Simulation summary

Experiment gives Fe2B (I4/mcm) an ordered moment of 1.9 μB (tetragonal CuAl2-type, for Fe). BLYP gives tetragonal Fe2B in I4/mcm a local spin moment on Fe of 1.95 μB.
Experimentally, Fe3P (I-4) has an ordered moment of 2.12 μB (for Fe, neutron diffraction). vdW-DF3-opt2 predicts that schreibersite (triiron phosphide) has a local spin moment on Fe of 2.12 μB.
Experimentally, FePt3 (Pm-3m) has an ordered moment of 3.3 μB (for Fe, neutron diffraction). revTPSS gives isoferroplatinum (FePt$_3$) a local spin moment on Fe of 3.38 μB and a local spin moment on Pt of 0.15 μB.
As measured, FeSb2O4 (P42/mbc) has an ordered moment of 3.8 μB (for Fe, 4.2 K). B3LYP predicts that schafarzikite (FeSb$_2$O$_4$) has a local spin moment on Fe of 3.45 μB.
In the lab, Fe3Sn2 (R-3m) shows an ordered moment of 2.1 μB (single crystal, for Fe, 5 K, saturation magnetization per Fe). revPBE+D3 predicts that kagome Fe$_3$Sn$_2$ has a local spin moment on Fe of 2.13 μB.
vdW-DF-cx predicts that K$_2$FeGe$_3$Se$_8$ in P2$_1$, #4 has a local spin moment on Fe of 3.07 μB.